Computed values

1. As1 N1 U1 (space group #129): PBEsol, harmonic ratio of the lowest phonon gap's upper edge to its lower (1 if there is no gap) by PBEsol 1.68, zero-point energy by PBEsol 41.8 meV per atom, vibrational entropy at 298 K by PBEsol 88.2 J/(mol K), harmonic heat capacity at 298 K by PBEsol 66.3 J/(mol K)
2. hexagonal HfB2: DFT (PBEsol) lowest optical phonon at the zone centre (negative if imaginary) 450.2 cm⁻¹, mean linear thermal expansion coefficient at 300 K 4.685 10⁻⁶/K, thermal expansion coefficient across the c axis at 300 K 3.930 10⁻⁶/K, thermal expansion coefficient along the c axis at 300 K 6.195 10⁻⁶/K, mean Grüneisen parameter at 300 K 1.357, heat capacity at constant pressure at 300 K 48.39 J/(mol K) [measured: linear thermal expansion coefficient = 5.3 10⁻⁶/K (ceramic, mean up to the given temperature), linear thermal expansion coefficient = 6.39 10⁻⁶/K (polycrystal, in the basal plane, 298 to 1023 K, high-temperature X-ray diffraction), linear thermal expansion coefficient = 6.81 10⁻⁶/K (along c, 300 to 1000 K, X-ray diffraction), heat capacity = 49.45 J/(mol K) (AlB2 type)]